Computed values

Q: What does r2SCAN+U give for CrVO4-type TiPO4 (Cmcm)?
A: The G-modulus is 66 GPa and the E is 165 GPa.

Task: estimate the r2SCAN meta-GGA result for orthorhombic Au3 Y1 (#59).
Answer: G-modulus 28.0 GPa, E 77.4 GPa, Poisson ratio 0.38, crystal density 14.2 g/cm3, incompressibility K 109 GPa and universal anisotropy index A^U 0.99

Task: estimate the r2SCAN+U+rVV10 result for trirutile NiSb2O6.
Answer: G-modulus 102 GPa and E 263 GPa

Task: estimate the r2SCAN meta-GGA result for cubic Ag4 Au1 La1 (#216).
Answer: G-modulus 22.9 GPa, E 63.5 GPa, Poisson ratio 0.39, crystal density 10.5 g/cm3, incompressibility K 93.4 GPa and universal anisotropy index A^U 0.00

Task: estimate the r2SCAN meta-GGA result for orthorhombic Al2 W1 (#63).
Answer: G-modulus 113 GPa, E 277 GPa, Poisson ratio 0.23, crystal density 8.77 g/cm3, incompressibility K 170 GPa and universal anisotropy index A^U 1.1
As measured, Al2 W1 (P6422) has a bulk modulus of 168 GPa (powder X-ray diffraction in a diamond-anvil cell to 31.5 GPa).

Task: estimate the r2SCAN meta-GGA result for tetragonal Mn1 W8 (#139).
Answer: G-modulus 132 GPa, E 342 GPa, Poisson ratio 0.30, crystal density 18 g/cm3, incompressibility K 282 GPa and universal anisotropy index A^U 0.00

Q: What does r2SCAN meta-GGA give for hexagonal B1 Cr3 Fe3 Ga2 (#189)?
A: The G-modulus is 81 GPa and the E is 201 GPa.

Q: What does r2SCAN meta-GGA give for CaYPd2 (P4/mmm)?
A: The G-modulus is 29.9 GPa, the E is 78.3 GPa, the Poisson ratio is 0.31, the crystal density is 6.55 g/cm3, the incompressibility K is 68.7 GPa and the universal anisotropy index A^U is 0.10.

Task: estimate the r2SCAN+rVV10 result for hexagonal Cu2 In3 Y3 (#189).
Answer: G-modulus 37 GPa and E 95 GPa

Task: estimate the r2SCAN+rVV10 result for orthorhombic Co1 S1 Sb1 (#29).
Answer: G-modulus 96 GPa and E 229 GPa